Calculated properties

Formula	Space group	System	Functional	Calculated energy gap [eV]	measured
NaTlTe2	I4/mcm, no. 140	-	HSE06	0.1	-
ZnS	F-43m	on the lattice of ZnSe	revPBE	1.7	unstrained ZnS (zincblende, F-43m): band gap = 3.85 eV (19 K, measured value quoted from literature)
Cs2PdSe2	Immm	-	HSE06	1.9	-
Ba2AuBi	Fm-3m, no. 225	-	HSE06	0.8	-
Mn3Co2Ni7	P2/m, no. 10	-	WC	0.0	-
SnO2	P6222	-	r²SCANh	3.5	SnO2 (phase not stated): band gap = 3.5 eV (before swift heavy ion irradiation)
KBi	Cmcm	-	r²SCAN+rVV10	0.0	-
CaPbBr4	P21212, no. 18	-	optB86b-vdW	3.4	-
magnesium thioaluminate	Pnma, no. 62	+2.25% biaxial strain in the (010) plane	GGA-PBEsol	2.8	MgAl2S4 (Pnma): optical gap = 4.33 eV (at 13 K, by optical absorption, on a single crystal)
Ca3Ga3SnGe2H3	R3	-	GGA-PBE	0.4	-
Li8S3O	Pm-3m	-	r²SCAN	3.6	-
Sr2Ca3In2N3	Cmmm, no. 65	-	r²SCAN+rVV10	0.0	-
KAuTe	Pmma, no. 51	-	r²SCAN	1.7	-
ordered SrZr0.5Hf0.5O3	Cm, no. 8	-	HSE06@PBE	5.5	-
indium metal	-	(111)-cut slab, about 10 Å thick, with Mg for the outermost In	GGA-PBE	0.0	-
Fe2CrCl6	Pnnm	-	r²SCAN+U	1.3	-